MnHfGe (1 0 1) surface [Pnma, no. 62] | r²SCAN | specific surface energy: 2.1 J/m2
Ag2PS4 [I-42m, no. 121] | LDA | density of states within about 0.2 eV of the Fermi energy: 0.493 states/eV per atom
SnLi2Cs2O4 [C2/m, no. 12], lattice parameters set to Rb2Li2SnO4 values | TM | calculated minimum direct energy gap: 3.414 eV
Al4Au3TiY2 [P-4m2, no. 115] | r²SCAN | Fermi-level density of states g(EF) in the presence of SOC: 0.47 per eV per atom
C32H16Cl2GeN8 [P-1, no. 2] | r²SCAN+rVV10 shifted to the HSE06 gap | calculated onset–gap separation (E_onset − E_gap): 0.03 eV | lowest photon energy with direct absorption coefficient α_dir ≥ 10 μm⁻¹: 1.38 eV | 589 nm absorption coefficient due to k-conserving transitions: 0.00 per μm
Sc3S2 [R-3m, no. 166] | r²SCAN | average vibrational frequency of the scandium atoms: 185 1/cm | average vibrational frequency of the sulfur atoms: 279 1/cm
BaNaP3O6N3H3 [C2/m, no. 12] | r²SCAN | elastic constant C46: -0.4 GPa
ordered Mg0.2Zn0.8O [P3m1, no. 156], 300 K | r²SCAN | single-grain lattice thermal conductivity κl (a axis, 100 nm grain): 20 W/(m K) | lattice thermal conductivity κL of an individual 100 nm crystallite along the b axis: 20 W/(m K) | κL along c in a single 100 nm grain: 7.8 W/(m K)
Sn2In4Ba3 [C2/m, no. 12] | r²SCAN | ε″ (interband, 0.5 eV): 21 | ε″ (interband, 0.75 eV): 16 | ε″ (interband, 1 eV): 14 | ε″ (interband, 1.25 eV): 18 | ε″ (interband, 1.5 eV): 19 | ε″ (interband, 2 eV): 19
ordered Cd0.2Zn0.8Se [P3m1, no. 156] | r²SCAN | electron density-of-states effective mass: 0.13 mₑ | effective conduction band density of states (300 K): 1.2e+18 cm⁻³ | spacing of the two lowest CBs: 0.43 eV | mh*: 1.2 mₑ | valence-band density-of-states effective mass: 1.6 mₑ | Nv at 300 K: 4.9e+19 cm⁻³
Ba2In2O5 [Pmm2] | r²SCAN | single-axis rms displacement u_rms (Ba, 298 K): 0.087 Å | single-axis rms displacement u_rms (In, 298 K): 0.082 Å | single-axis rms displacement u_rms (O, 298 K): 0.105 Å
NaC2O2 [P2_1/c, no. 14] | r²SCAN | rms displacement of Na along the a axis at 298 K: 0.127 Å | rms displacement of Na along the b axis at 298 K: 0.143 Å | √⟨u_c²⟩ of Na at 298 K: 0.126 Å | rms displacement of C along the a axis at 298 K: 0.111 Å | rms displacement of C along the b axis at 298 K: 0.108 Å | √⟨u_c²⟩ of C at 298 K: 0.107 Å
Ag3In2P3O12 [C2/c, no. 15] | r²SCAN | main component Vzz of the EFG tensor at In: -6.44 ×10²¹ V/m² | η of the EFG at In: 0.50 | absolute value of eQV_zz/h at the indium nucleus: 120 MHz | highest-frequency In NQR line: 19.6 MHz
OsSi2 [C2/m, no. 12] | HSE06 with spin–orbit coupling | intrinsic conductivity normalised by the scattering time τ along the axis of highest σ at 300 K: 0.081 ×10¹⁸ per Ω m s | intrinsic conductivity normalised by the scattering time τ along the axis of highest σ at 600 K: 2.1 ×10¹⁸ per Ω m s | intrinsic conductivity normalised by the scattering time τ along the axis of highest σ at 900 K: 7.6 ×10¹⁸ per Ω m s | electrical conductivity divided by relaxation time (undoped, second-best conducting axis, 300 K): 0.034 ×10¹⁸ per Ω m s | electrical conductivity divided by relaxation time (undoped, second-best conducting axis, 600 K): 0.91 ×10¹⁸ per Ω m s | electrical conductivity divided by relaxation time (undoped, second-best conducting axis, 900 K): 3.3 ×10¹⁸ per Ω m s
MgZn4Se3Te2 [Cm], +1% biaxial strain in the (001) plane | PET-MAD-S 1.6 (machine-learned potential) | strain energy per atom: 1.145 meV per atom | mean biaxial stress (tension positive): 0.745 GPa
PNF2 [Cmc2_1, no. 36] | TPSSh | calculated largest energy gap near the Fermi level: 7.247 eV | calculated energy gap between occupied and unoccupied states: 7.247 eV
C12H11CuIN3O [P-1, no. 2] | r²SCAN with spin–orbit coupling | valence-band spin splitting: 0.00 meV | linear spin-splitting coefficient for holes: 0.00 eV Å | conduction-electron spin splitting: 0.00 meV | conduction-band spin-splitting constant α: 0.00 eV Å
K2UO2Br4 [C2/m] | r²SCAN+rVV10 | main component Vzz of the EFG tensor at O: -0.21 ×10²¹ V/m² | η of the EFG at O: 0.70 | absolute value of eQV_zz/h at the oxygen nucleus: 0.128 MHz | highest-frequency O NQR line: 0.036 MHz | main component Vzz of the EFG tensor at Br: -12.5 ×10²¹ V/m² | η of the EFG at Br: 0.65
SrGa3Ge [I4mm] | r²SCAN | number of 4p electrons per germanium atom in filled states: 3.0 | normalized first moment of the occupied Ge 4p projected density of states about EF: -3.64 eV
CrMgBaF7 [P2_1/c, no. 14] | HSE06 | phonon MFP at 50% of cumulative κL at 300 K from the HSE06 Boltzmann transport equation: 21.9 nm | 4ph share of the total scattering rate of heat-carrying phonons at 300 K (HSE06 phonon BTE): 7.0 %
YC3O6H3 [R3m, no. 160] | PBEsol | calculated minimum direct energy gap: 3.859 eV
Zn2Zr4O [C2/m, no. 12] | r²SCAN with the coupling to phonons | electronic heat capacity coefficient calculated with r2SCAN, after any correction for spin-orbit interaction: 26.49 mJ/(mol K²)
Ca2CuIn3 [Pmm2] | r²SCAN | CIE L*: 80 | a* (CIELAB colour): 3 | color parameter b*: 6 | metric chroma C*ab: 7
Ag3MnO4 [C2/c] | r²SCAN+U | E_hull: 128 meV per atom | calculated density: 6.44 g/cm3
MoSe2 [C2/m], at 1 GPa | LDA | cell volume per atom: 19 Å^3/atom
K2NiF4-type ZrBa2O4, oxygen self-interstitial | r²SCAN with HSE06 band edges (remark: further charges may be stable) | (0/-2) charge transition level above the VBM: 2.46 eV | (0/-2) charge transition level below the CBM: 2.14 eV
anatase TiO2 | HSE03 | calculated electronic band gap: 3.3 eV; vs observed: band gap 3.17 eV (powder, 295 K, diffuse reflectance)
GaZn6Ca2 [P-3m1, no. 164] | r²SCAN | ε″ (interband, 3 eV): 10 | ε″ (interband, 5 eV): 4.6
Ti2MnPt [P4/mmm] | r²SCAN (remark: metallic, and in good metals electrons carry most of the heat) | electronic thermal conductivity from the Wiedemann–Franz law at 300 K: 28 W/(m K) | Pugh's ratio B/G: 2.70 | speed of sound (longitudinal): 5.50 km s⁻¹ | transverse acoustic velocity: 2.74 km s⁻¹ | vm: 3.07 km s⁻¹ | Debye temperature (ΘD): 377 K | amorphous limit of the lattice thermal conductivity: 1.0 W/(m K)
Mo3N2 [R-3m, no. 166] | r²SCAN | optical absorption per unit volume of a small spherical particle in water between 400 and 700 nm: 11 μm²/μm³ | optical absorption per unit volume of a small spherical particle in water between 700 and 1350 nm: 5.4 μm²/μm³
Al3Rh [P6_3/mmc, no. 194] | LDA | density of states within about 0.2 eV of the Fermi energy: 0.214 states/eV per atom
C7H15NO4 [P21] | r²SCAN+rVV10 | elastic constant C46: -0.5 GPa